We ran DFT (r2SCAN) on ordered InAs₀.₈Sb₀.₂ (I4̄m2, tetragonal) and found that its lowest zone-center optical phonon frequency (negative if imaginary) is 39.20 1/cm, its average linear thermal expansion coefficient at 300 K is 4.657 10⁻⁶/K, its average Grüneisen parameter at 300 K is 0.573, its Cp at 300 K is 47.82 J/(mol K) and its 298.15 K entropy is 80.50 J/(mol K).
We ran r²SCAN+rVV10 on Ca₂CuSi (R3m, rhombohedral) and found that its hull distance is 50 meV/atom, its cohesive energy Ec is 3.72 eV per atom, its DOS at EF is 0.73 per eV per atom, its γ_band is 6.88 mJ/(mol K²) and its D_calc is 2.65 g/cc.
We ran DFT (r2SCAN) on Ti₅Ru₄Rh (P4/mmm, tetragonal) and found that its hull distance is 3 meV/atom, its cohesive energy Ec is 6.24 eV per atom, its DOS at EF is 0.39 per eV per atom, its γ_band is 9.1 mJ/(mol K²) and its D_calc is 8.57 g/cc.
When barium zirconium borate (BaZr(BO3)2) (R3̄, rhombohedral) is calculated with r²SCAN, harmonic, the r2SCAN ratio of the top to the bottom of the first phonon gap (1 if gapless) is 1.09, the zero-point energy (ZPE) calculated with r2SCAN is 92.2 meV/atom and the S_vib(298 K, r2SCAN) is 192 J/(mol K).
We ran DFT (PBEsol) on CoTe (P63/mmc) and found that its lowest zone-center optical phonon frequency (negative if imaginary) is 107.3 1/cm, its average linear thermal expansion coefficient at 300 K is 13.06 10⁻⁶/K, its in-plane (⊥ c) coefficient of linear thermal expansion at 300 K is 15.10 10⁻⁶/K, its CTE ∥ c at 300 K is 8.972 10⁻⁶/K, its average Grüneisen parameter at 300 K is 2.189 and its Cp at 300 K is 50.04 J/(mol K).
When Nd₂Co₃Al₉ (Cmcm, orthorhombic) is calculated with PBEsol, harmonic, at constant volume, the vibrational heat capacity at 298 K from PBEsol harmonic phonon calculations is 312 J/(mol K).
When InGaAl2N4 (Amm2) is calculated with DFT (PBEsol), the lowest zone-center optical phonon frequency (negative if imaginary) is 110.3 1/cm, the average linear thermal expansion coefficient at 300 K is 3.683 10⁻⁶/K, the average Grüneisen parameter at 300 K is 0.819, the Cp at 300 K is 137.44 J/(mol K) and the 298.15 K entropy is 118.80 J/(mol K).
When CaAu₂Ga₄ (Pnma, orthorhombic) is calculated with DFT (r2SCAN), the hull distance is 12 meV/atom, the cohesive energy Ec is 3.36 eV per atom, the DOS at EF is 0.30 per eV per atom, the γ_band is 4.90 mJ/(mol K²), the D_calc is 9.03 g/cc and the formation enthalpy with spin-orbit coupling is -0.485 eV per atom.
When Ba₂Mg₁₇ (R3̄m, rhombohedral) is calculated with DFT (r2SCAN), the isochoric heat capacity CV at T = 50 K is 131 J/(mol K), the isochoric heat capacity CV at T = 100 K is 306 J/(mol K), the isochoric heat capacity CV at T = 200 K is 418 J/(mol K), the isochoric heat capacity CV at T = 298 K is 448 J/(mol K), the isochoric heat capacity CV at T = 600 K is 467 J/(mol K) and the isochoric heat capacity CV at T = 1000 K is 471 J/(mol K).
When V4Ni (Fmmm) is calculated with PBEsol+DMFT, the linear specific heat coefficient γ is 22.610 mJ/(mol K²).
We ran DFT (r2SCAN) on Cu2HfSi (Cmcm) and found that its hull distance is 76 meV/atom, its cohesive energy Ec is 5.11 eV per atom, its DOS at EF is 0.30 per eV per atom, its γ_band is 2.84 mJ/(mol K²), its D_calc is 9.75 g/cc and its formation enthalpy with spin-orbit coupling is -0.402 eV per atom.
We ran DFT (r2SCAN) on VFePd₄ (P4/mmm, tetragonal) and found that its hull distance is 32 meV/atom, its cohesive energy Ec is 4.51 eV per atom, its DOS at EF is 0.71 per eV per atom, its γ_band is 10.08 mJ/(mol K²) and its D_calc is 10.26 g/cc.
We ran r²SCAN+rVV10 on La₆GeAs₂Se₃ (C2/m, monoclinic) and found that its hull distance is 6 meV/atom, its cohesive energy Ec is 5.62 eV per atom, its DOS at EF is 0.33 per eV per atom, its γ_band is 9.4 mJ/(mol K²) and its D_calc is 6.15 g/cc.
When Sc₄PtAl (F4̄3m, cubic) is calculated with DFT (r2SCAN), the hull distance is 10 meV/atom, the cohesive energy Ec is 4.93 eV per atom, the DOS at EF is 0.79 per eV per atom, the γ_band is 11.22 mJ/(mol K²), the D_calc is 5.22 g/cc and the formation enthalpy with spin-orbit coupling is -0.702 eV per atom.
When iron disilicide (FeSi2) (Fm3̄m, cubic) ((111)-plane biaxial strain: +0.5%) is calculated with PBEsol+DMFT, the linear specific heat coefficient γ is 9.309 mJ/(mol K²).
We ran DFT (r2SCAN) on CsCl-type LuZn and found that its hull distance is 0.0 meV/atom, its cohesive energy Ec is 3.28 eV per atom, its DOS at EF is 0.63 per eV per atom, its γ_band is 2.96 mJ/(mol K²) and its D_calc is 9.63 g/cc.
We ran DFT (r2SCAN) on B2 scandium monoantimonide (ScSb) and found that its hull distance is 452 meV/atom, its cohesive energy Ec is 3.95 eV per atom, its DOS at EF is 0.78 per eV per atom, its γ_band is 3.66 mJ/(mol K²), its D_calc is 5.84 g/cc and its formation enthalpy with spin-orbit coupling is -0.670 eV per atom. Experiment gives ScSb (Fm-3m) a cohesive energy of 774 kJ/mol (heats of formation) and a formation enthalpy of -224 kJ/mol (298 K, direct synthesis calorimetry).
We ran r²SCAN+rVV10 on K₂LiInBi₂ (Ibam, orthorhombic) and found that its vibrational contribution to the entropy at 50 K is 52.8 J/(mol K), its vibrational contribution to the entropy at 100 K is 120.6 J/(mol K), its vibrational contribution to the entropy at 200 K is 210.6 J/(mol K), its vibrational contribution to the entropy at 298 K is 267.0 J/(mol K), its vibrational contribution to the entropy at 600 K is 370.2 J/(mol K) and its vibrational contribution to the entropy at 1000 K is 445.8 J/(mol K).
When Ta2RuPt (C2/m) is calculated with DFT (r2SCAN), the hull distance is 71 meV/atom, the cohesive energy Ec is 7.46 eV per atom, the DOS at EF is 0.69 per eV per atom, the γ_band is 6.44 mJ/(mol K²), the D_calc is 17.01 g/cc and the formation enthalpy with spin-orbit coupling is -0.493 eV per atom.
When rock-salt hafnium(III) nitride (HfN) (Fm3̄m, cubic) is calculated with PET-OMAD-S (machine-learned potential), the average linear thermal expansion coefficient at 300 K is 5.418 10⁻⁶/K, the average Grüneisen parameter at 300 K is 1.501, the Cp at 300 K is 39.38 J/(mol K) and the 298.15 K entropy is 44.48 J/(mol K). Measurements on it find a linear thermal expansion coefficient of 6.9 10⁻⁶/K (cubic B1, 273 to 1273 K), a heat capacity of 39.4 J/(mol K) (298.15 K) and a standard entropy of 45.66 J/(mol K) (298 K).
We ran r²SCAN+rVV10 on La₅SnSb₄ (I4/m, tetragonal) and found that its hull distance is 62 meV/atom, its cohesive energy Ec is 4.92 eV per atom, its DOS at EF is 0.49 per eV per atom, its γ_band is 11.5 mJ/(mol K²), its D_calc is 6.20 g/cc and its formation enthalpy with spin-orbit coupling is -1.352 eV per atom.
We ran DFT (r2SCAN) on Nd₂Zn₅Pb (Cmcm, orthorhombic) (remark: 4f levels left out) and found that its hull distance is 3 meV/atom, its DOS at EF is 0.39 per eV per atom, its γ_band is 7.36 mJ/(mol K²), its D_calc is 8.16 g/cc and its formation enthalpy with spin-orbit coupling is -0.464 eV per atom.
We ran a learned potential, quasi-harmonic to first order, at constant pressure, without any electrons' part, on a structure that the potential relaxed and DFT didn't on Zr4CoN2 (Cmcm) and found that its Cp at 300 K (MLIP) is 150.5 J/(mol K).
We ran a learned potential, harmonic, at constant volume, without any electrons' part, on a structure that the potential relaxed and DFT didn't on Fe₁₁CuAl₂₂ (P4/mmm, tetragonal) and found that its lattice specific heat Cv at 298 K (harmonic phonons, ML potential) is 721 J/(mol K).